compound  space group  system  experiment  functional  remark  result
ordered MoTe0.5Se1.5  P3m1, no. 156  -  -  r²SCAN+rVV10 and r²SCAN  -  electron Frohlich coupling 0.059; electron polaron binding 1.8 meV; electron polaron mass 0.76 m_e; hole Frohlich coupling 0.068; hole polaron binding 2.1 meV; hole polaron mass 1.2 m_e
film of W (110) [Im-3m] on rhombohedral InGaZnO4 (11-20)  -  -  -  r²SCAN+rVV10  this method failed a lab check: work of separation  work of separation 2.45 J/m²
VPd2Pt  P4/mmm, no. 123  -0.8% (100) biaxial strain  -  HSE06 hybrid DFT  -  density of states within about 0.2 eV of the Fermi level 0.407 states/eV per atom; spin polarisation near the Fermi level 30.59 %; largest spin moment on one atom 1.709 μB; energy relative to the unstrained cell 1.773 meV/atom; mean in-plane stress, positive in tension -2.371 GPa
Ag2CdGeTe2Se2  C2, no. 5  -  -  HSE06+D3  -  theoretical least direct gap 0.87 eV; theoretical band gap with spin-orbit coupling 0.71 eV; density 6.08 g/cm³; energy above competing phases 51 meV/atom
film of tetragonal AlInP2 (112) [zincblende (110)] on cubic Cu3NbSe4 (110)  -  -  -  r²SCAN+rVV10  -  work of separation 0.915 J/m²; shortest distance across 2.19 Å; interface dipole 0.454 eV
Zr2CP  P63/mmc, no. 194  -  -  r2SCAN meta-GGA  -  resistivity times mean free path along worst axis 61.7 ×10⁻¹⁶ Ω m²
SrY5  Amm2, no. 38  -  -  r2SCAN meta-GGA  -  mean Bader basin volume (Sr) 24.9 Å³; mean Bader basin volume (Y) 38.3 Å³
Sr2Pt4Al5  Fmmm, no. 69  -  -  r2SCAN meta-GGA  -  absorption of a small sphere in water (400 to 700 nm) 19 μm²/μm³; absorption of a small sphere in water (700 to 1350 nm) 5.3 μm²/μm³
Rb2TeS4  C2/m, no. 12  -  -  AFQMC on cohesion (with the RPA's size correction)  -  cohesive energy by AFQMC 3.009 eV per atom; share of the cohesive energy that comes from correlation 55 %
SbOBr  P4/nmm, no. 129  +1.5% (001) biaxial strain  -  rev-vdW-DF2  -  theoretical band gap 1.38 eV
Rb2LiAsI6  I4  -  -  r²SCAN+rVV10  -  energy above hull 31 meV/atom; cohesive energy 2.53 eV/atom; density 4.43 g/cm³; formation energy with spin-orbit coupling -1.014 eV/atom
Zr2AuAg  I4/mmm, no. 139  -  -  r2SCAN meta-GGA  -  volume 19.5 Å³/atom
LaCuSnS3  P21/m, no. 11  -  -  r2SCAN meta-GGA  -  nearest neighbours (Cu–S) 2.26 Å; nearest neighbours (Sn–S) 2.64 Å; nearest neighbours (La–S) 2.89 Å
Ag4In2Ga  P3m1  -  -  r2SCAN meta-GGA  -  energy of formation 0.03 eV/atom
Ti2FeIr  P4/mmm, no. 123  -  -  PET-OMat-S (machine-learned potential)  -  lowest optical phonon at the zone centre (negative if imaginary) 134.2 cm⁻¹
R-3m PtTe(0001) on Pm-3m NdHg(111)  -  -  -  r²SCAN+rVV10  -  work of separation 1.71 J/m²; shortest distance across 2.91 Å; contact potential 2.18 eV
Zr2FeGe2  C2/m  -  -  r2SCAN meta-GGA  -  largest atomic moment 2.23 μB; magnetisation 0.00 T; size of the spin polarisation at Fermi level 0.00 %; lead of parallel spins over the best other order -50 meV per magnetic atom
Ag3Co(NH3)2(CN)6  C2/c, no. 15  -  -  r²SCAN+rVV10  -  mean electron mass 2.60 m_e
CuInSiS4  I-4, no. 82  temperature: 300, mass of: Cu, mass: 107.9  -  Boltzmann equation in r²SCAN+rVV10, with Cu's mass set to 107.9  -  share of the lattice thermal conductivity that is tunnelling between modes at 300 K by the Boltzmann equation in r2SCAN, with one element's mass changed 1.27 %; share of the heat-carrying phonons' scattering that is by four-phonon collisions at 300 K by the Boltzmann equation in r2SCAN, with one element's mass changed 14.3 %; free path beyond which half of the heat is carried at 300 K by the Boltzmann equation in r2SCAN, with one element's mass changed 131.7 nm; lattice thermal conductivity along a at 300 K by the Boltzmann equation in r2SCAN, with one element's mass changed 5.29 W/(m K); lattice thermal conductivity along b at 300 K by the Boltzmann equation in r2SCAN, with one element's mass changed 5.29 W/(m K); lattice thermal conductivity along c at 300 K by the Boltzmann equation in r2SCAN, with one element's mass changed 7.12 W/(m K)
Cd3Hg2S4Te  Imm2, no. 44  at a pressure of 1 GPa  -  DFT (PBEsol)  -  lowest optical phonon at the zone centre (negative if imaginary) 15.26 cm⁻¹
Ti2AlC MAX phase  -  -  shear modulus 118 GPa, Young's modulus 277 GPa (polycrystal, ultrasonic speeds of sound), Poisson's ratio 0.19  revPBE  -  isotropic shear modulus 111 GPa; isotropic Young's modulus 260 GPa; isotropic Poisson's ratio 0.173; elastic constant C11 294 GPa; elastic constant C12 59.5 GPa; elastic constant C13 56.2 GPa
Ti3O5  C2/m, no. 12  -  band gap 0.14 eV, density 4.24 g/cm³ (monoclinic, theoretical density)  HSE06 hybrid DFT  -  theoretical least direct gap 1.39 eV; density 4.18 g/cm³; energy above competing phases 27 meV/atom
spinel Co3Se4  Fd-3m, no. 227  -  -  r2SCAN meta-GGA  -  Poisson's ratio (Hill average) 0.345; longitudinal speed of sound in a polycrystal 4.908 km/s; transverse speed of sound in a polycrystal 2.390 km/s; elastic Debye temperature 312.4 K
B1 scandium monoselenide  -  sodium dopant on a scandium site, sublattice concentration 1/16  -  DFT (PBEsol)  -  density of states within about 0.4 eV of the Fermi level 0.563 states/eV per atom
Sc2NiAs  Amm2, no. 38  -  -  r2SCAN meta-GGA  -  shear modulus 66 GPa; Young's modulus 164 GPa
Mg2GeSiN4  Pmn21, no. 31  Si vacancy defect (Vac_Si)  -  r²SCAN with HSE06 band edges  further charges may be stable  transition level above valence band (+1/0) 1.84 eV; transition level below conduction band (+1/0) 2.13 eV; transition level above valence band (0/-1) 2.31 eV; transition level below conduction band (0/-1) 1.66 eV; transition level above valence band (-1/-3) 2.99 eV; transition level below conduction band (-1/-3) 0.98 eV
Ba2Te3  P-1, no. 2  -  -  r²SCAN+rVV10  -  mean on site force constant (Ba) 54 N/m; mean on site force constant (Te) 58 N/m
Sc2Ni9Al  P4/mmm, no. 123  -  -  r²SCAN + spin-orbit coupling  -  spin magnetisation 0.17 T
CrSb(PO4)2  P21/m, no. 11  -  -  r²SCAN+U  -  gap slope with pressure 41.4 meV/GPa; theoretical gap slope with log volume -2.45 eV; theoretical least direct gap slope with log volume -2.43 eV; log moment slope with log volume 0.03; hydrostatic bulk modulus 59.1 GPa
TlSn2SbO8  Cmmm  -  -  r2SCAN meta-GGA  -  mean electron mass 0.18 m_e
Ag2Ga3Al6  R-3m, no. 166  -  -  r2SCAN meta-GGA  -  nearest neighbours (Ag–Al) 2.78 Å; nearest neighbours (Ga–Al) 2.80 Å
B20 FeGe  P213, no. 198  -  saturation moment per atom 0.5 μB (B20, bulk, field-saturated helimagnet)  revTPSS  -  net moment 0.52 μB/atom